DFT results

Ca2 Mn1 Np1 O6 (R-3)
functional: HSE06 hybrid DFT
calculated least direct gap: 2.20 eV

Mg6 Si1 Sn2 (Immm)
functional: r2SCAN meta-GGA
highest polar longitudinal frequency: 315 cm-1

Ge2 Mn3 V2 (R3m)
functional: r2SCAN meta-GGA
nearest neighbours (Mn–Ge): 2.51 Å
nearest neighbours (V–Mn): 2.51 Å

Ag1 Cl6 Na2 Pd1 (P1)
functional: r2SCAN meta-GGA
electron effective mass: 1.60 m_e

Hg1 Mg2 Se5 Zn2 (I-4m2)
functional: r2SCAN+rVV10
highest phonon frequency: 349 cm-1
highest longitudinal phonon frequency at gamma: 349 cm-1
mean phonon frequency: 159 cm-1
Debye temperature of the mean phonon frequency: 306 K
widest phonon gap: 51 cm-1
zero point energy: 29.6 meV/atom

amorphous Sb29Se71
functional: r2SCAN+rVV10
remark: this method failed its lab check; its conductivities tend to be low
Allen-Feldman thermal conductivity at 300 K: 0.151 W/(m K)
thermal diffusivity at 300 K: 0.114 mm²/s

amorphous Al0.43Ba0.39Si0.18O0.79N0.41
functional: r2SCAN meta-GGA
remark: a learned potential made the glass
static dielectric constant: 12.4

ScB2(10-11) [P6/mmm]/Ag2BaS2(0001) [P-3m1]
functional: r2SCAN+rVV10
remark: this method failed a lab check: work of separation
work of separation: 1.46 J/m²

ZnInGaO4 (R3m), Au on In's site
functional: HSE06 hybrid DFT
zero phonon line (electron capture at charge +1): 1.54 eV
relaxation energy (electron capture at charge +1): 1.26 eV
mean phonon energy (electron capture at charge +1): 53 meV
lower bound on the Huang Rhys factor (electron capture at charge +1): 23.7
classical barrier to nonradiative capture (electron capture at charge +1): 0.02 eV

N2 O1 (Pnma), at p = 1 GPa
functional: r2SCAN+D3(BJ)
volume: 13.6 Å³/atom

At2 Se1 Sr2 (P-3m1)
functional: r2SCAN+rVV10
energy above hull: 20 meV/atom
density: 5.58 g/cm³
formation energy with spin-orbit coupling: -1.848 eV/atom

Ce3 Co2 Zn2 (C2/m)
functional: DFT (PBEsol)
density of states within about 0.2 eV of the Fermi level: 1.764 states/eV per atom

Ag3 Ca4 In1 (R-3m)
functional: r2SCAN meta-GGA
states at the Fermi level per eV per atom of its element (Ca 3d): 0.39
states at the Fermi level per eV per atom of its element (Ag 4d): 0.028
states at the Fermi level per eV per atom of its element (In 5s): 0.025
states at the Fermi level per eV per atom of its element (In 5p): 0.83

Sm2Sn2O7 (Fd-3m)
functional: a search for hops corrected in HSE06 (with a learned potential, which alone relaxed some or all structures)
remark: here with no correction for the supercell's size
migration barrier for O by vacancies in all three directions, by HSE06: 0.80 eV

Ge1 Te6 Ti1 (C2/m)
functional: r2SCAN+rVV10
remark: without LO-TO splitting
highest zone-center phonon: 293 cm-1

Co1 Mg1 O6 Y2 (R-3)
functional: r2SCAN+U
gap slope with pressure: -9.2 meV/GPa
calculated gap slope with log volume: 1.48 eV
calculated least direct gap slope with log volume: 1.48 eV
log moment slope with log volume: 1.09
hydrostatic bulk modulus: 162 GPa

C1 Nb1 Ti1 (R3m)
functional: r2SCAN meta-GGA
volume: 13.7 Å³/atom

Au6 Cu1 Zn1 (P4/mmm)
functional: r2SCAN meta-GGA
colour CIELAB (L*): 83
colour CIELAB (a*): 17
colour CIELAB (b*): 16
colour CIELAB (C*): 23

Al1 O3 Si1 (P-31m)
functional: r2SCAN meta-GGA
energy above hull: 82 meV/atom
cohesive energy: 6.29 eV/atom
density: 3.19 g/cm³

B3 Cs1 H8 (Cmcm), mobile holes (h⁺)
functional: r2SCAN+SOC
Seebeck coefficient at 600 K (doping 1e+18 per cm³): 824 μV/K
Seebeck coefficient at 600 K (doping 1e+19 per cm³): 626 μV/K
Seebeck coefficient at 600 K (doping 1e+20 per cm³): 427 μV/K
Seebeck coefficient at 600 K (doping 1e+21 per cm³): 227 μV/K

amorphous Si37As33Se30 (at.%)
functional: r2SCAN+rVV10
remark: a learned potential made the glass; this method failed its lab check; its conductivities tend to be low
Allen-Feldman thermal conductivity at 300 K: 0.195 W/(m K)
thermal diffusivity at 300 K: 0.139 mm²/s

La2 O8 Rh1 Ru1 (P-1)
functional: r2SCAN meta-GGA
mean Bader charge (La): 2.21 e
mean Bader charge (Rh): 1.72 e
mean Bader charge (Ru): 2.18 e
mean Bader charge (O): -1.04 e

Fe1 Ru1 Sc1 Ta1 (P4mm)
functional: r2SCAN meta-GGA
colour CIELAB (L*): 77
colour CIELAB (a*): 0.00
colour CIELAB (b*): -2
colour CIELAB (C*): 2

Zn2NBr (Pna21)
functional: r2SCAN meta-GGA
highest polar longitudinal frequency: 756 cm-1

Rh1 Ru2 (R32)
functional: WC
density of states within about 0.2 eV of the Fermi level: 0.864 states/eV per atom

Bi1 O2 (C2/c), +2% [001] uniaxial strain
functional: DFT (PBEsol)
volume: 14.3 Å³/atom
experiment: unstrained Bi1 O2 (C2/c): volume 13.98 Å³/atom (diffraction)

Cu1 F6 Sn1 (P-1)
functional: PBEsol+U
remark: without LO-TO splitting
highest zone-center phonon: 601 cm-1

In4Sn3O12 (P1), (01-1) surface, ending in O over O, 2 O and O, from the bulk band edges
functional: HSE06 hybrid DFT
surface electron affinity: 5.14 eV

CoPt6Ni5 (Cmmm)
functional: PET-OMat-S (machine-learned potential)
formation energy: -0.10 eV/atom

Au4 Ba1 Mg2 Zn1 (R-3m)
functional: r2SCAN meta-GGA
unscreened plasma energy of free electrons: 4.62 eV
least unscreened plasma energy over polarisations: 2.70 eV
plasmonic quality −ε1/ε2 at 633 nm: 0.46
sunlight absorbed by an opaque piece: 32 %
daylight through a 10 nm film: 19 %
width of hyperbolic range: 0.00 eV

Cu2 La1 Mg6 (P4/mmm), manganese on the copper site (Mn_Cu), doped with 25% manganese
functional: DFT (PBEsol)
remark: doubtful: the k-mesh, or the interpolation on it, may be too coarse
density of states within about 0.4 eV of the Fermi level: 0.585 states/eV per atom
spin polarisation near the Fermi level: -10.35 %

O4 Sb1 Ta1 (Pnna)
functional: HSE06 hybrid DFT
calculated least direct gap: 4.19 eV
calculated band gap with spin-orbit coupling: 4.13 eV
calculated least direct gap with spin-orbit coupling: 4.14 eV
experiment: O4 Sb1 Ta1 (phase not stated): band gap 3.7 eV (powder); O4 Sb1 Ta1 (Pna21): band gap 3.7 eV (powder, diffuse reflectance)